crystal & space group & case & method & remark & result & expt. \\
\hline
Li5O5Tc & C2/m & - & r2SCAN & - & hole mass m_h at 25 degrees from [101] 1.9 m0; hole effective mass along b 11 m0 & - \\
YNbO4 (yttrium niobate) & I4_1/amd & - & HSE06 & - & calculated direct band gap 5.77 eV; crystal density 4.69 g/cm³; formation energy with respect to competing phases 98 meV atom⁻¹ & YNbO4 (C2/c): optical gap 4.4 eV (at an unstated temperature, from Tauc plots of transmittance, on a single crystal), density 5.52 g/cm³ \\
MgHgS2 & R3m & - & r2SCAN & - & ΔE_hull 40 meV atom⁻¹; E_coh 2.94 eV per atom; crystal density 4.94 g/cm³; spin-orbit-corrected formation energy per atom -0.927 eV per atom & - \\
AgF (silver fluoride) & Pm-3m & (210) face, terminated by half a layer of F over Ag & r2SCAN & - & γ_surf 0.5 J/m² & - \\
Au4BaIn4 & P4_2/nmc & - & r2SCAN & - & magnitude of the In quadrupole coupling constant 70.5 MHz; highest zero-field quadrupole resonance frequency of the In nuclei 11.7 MHz & - \\
InS (indium monosulfide) & Pnnm & - & PBEsol+D3(BJ) & - & CBM effective mass 0.44 m0 & electron mass 0.4 m_e (orthorhombic) \\
Cu2O4Sc & C2/c & - & r2SCAN and HSE06 & - & vibrational frequency with the highest IR intensity 604 cm-1; highest infrared intensity among the vibrational modes 676 km/mol; total integrated IR intensity 4401 km/mol; highest polar LO phonon frequency 709 cm-1 & - \\
Au11LaPt & C2/m & - & r2SCAN & - & ε′(633 nm) -6.8; ε_2 at 633 nm 18 & - \\
HfK2NpO6 & Fm-3m & - & r2SCAN+U & - & ΔE_hull 7 meV atom⁻¹; crystal density 6.83 g/cm³ & - \\
K2NpO12W3 & R-3m & - & r2SCAN & - & ΔE_f -2.5 eV per atom & - \\
Au3CaSn & P4/nmm & - & r2SCAN & - & width of the energy range where the principal components of Re ε differ in sign 0.00 eV; mean ε2 over 800–2500 nm (interband only, no Drude term) 42 & - \\
α-As2BaZn2 & - & As_Zn defect, crystallographic site 4c, frac. coords. [0.05, 0.25, 0.62] & r2SCAN with HSE06 band edges & - & (+/0) CTL above the VBM 0.27 eV; (+/0) CTL below the CBM 0.51 eV; (0/-) CTL above the VBM 0.38 eV; (0/-) CTL below the CBM 0.40 eV & - \\
zinc-blende indium arsenide & F-43m & Ir_In defect, in the growth environment that most promotes this defect & r2SCAN+rVV10 with HSE06 band edges & - & ΔE_f(q = +2) with the Fermi energy at the VBM 2.11 eV; ΔE_f(q = +1) with the Fermi energy at the VBM 2.20 eV; ΔE_f(q = 0) with the Fermi energy at the VBM 2.60 eV; ΔE_f(q = -1) with the Fermi energy at the VBM 3.50 eV & - \\
Mg2TiO4 (magnesium orthotitanate) & P4_122 & (100) face, terminated by half a layer of O over 2 Mg, from the bulk band edges & HSE06 & - & conduction band minimum below the vacuum level 1.4 eV & - \\
AgMgPdZn & F-43m & - & r2SCAN & - & palladium 4d occupation number per atom 9.6; normalized first moment of the occupied Pd 4d projected density of states about E_F -3.10 eV; silver 4d occupation number per atom 9.9; normalized first moment of the occupied Ag 4d projected density of states about E_F -5.50 eV; zinc 3d occupation number per atom 10; normalized first moment of the occupied Zn 3d projected density of states about E_F -7.51 eV & - \\
Y2O3 (yttrium oxide) & R-3c & - & HSE06 & - & calculated direct band gap 6.16 eV & Y2O3 (cubic, Ia-3): band gap 5.6 eV \\
BiF8Ta & P2_1/m & - & r2SCAN+rVV10 & without LO-TO splitting & maximum zone-center phonon frequency (no LO-TO splitting) 716 cm-1 & - \\
B6Ba6O18SrZr & R-3 & - & r2SCAN & - & V/N 15 Å³/atom & - \\
AuS3Y4 & Cmmm & - & r2SCAN & - & maximum ρλ over the transport axes 22.3 ×10⁻¹⁶ Ω m² & - \\
CeCoIn5 & P4/mmm & - & rVV10 & - & cell parameter a 4.672 angstrom; unit-cell edge length c 7.623 angstrom & a = 4.613, c = 7.551 Å (time-of-flight neutron powder diffraction) \\
CoSn3Sr & I4mm & - & r2SCAN & - & DOS at the Fermi level (SOC included) 0.43 per eV per atom & - \\
Au2MgScSi2 & P-6m2 & - & r2SCAN & - & mean ε2 over 800–2500 nm (interband only, no Drude term) 15 & - \\
ScMg4Pd15 & P4/mmm & - & r2SCAN & - & NN Mg–Pd separation 2.77 angstrom; nearest-neighbour spacing d(Pd–Pd) 2.77 angstrom; NN Sc–Pd separation 2.79 angstrom & - \\
Fm-3m Ir(100) on P4/nmm WO3(001) & - & - & r2SCAN+rVV10 with HSE06 band edges & this method failed a lab check: a barrier's change between two metals on one substrate & φ_Bn -0.545 eV; φ_Bp 2.21 eV & - \\